| Crystal | Symmetry | System | measured | Theory | Remark | Top optical phonon [cm⁻¹] |
|---|---|---|---|---|---|---|
| TiMoC | I41md | - | - | PET-OMat-S (machine-learned potential) | without LO-TO splitting | 671 |
| B1 BaS | - | at a pressure of 1.5 GPa | BaS (Fm-3m) at ambient pressure: highest zone-centre phonon 150 cm⁻¹ (infrared reflection TO mode) | PBEsol | without LO-TO splitting | 157 |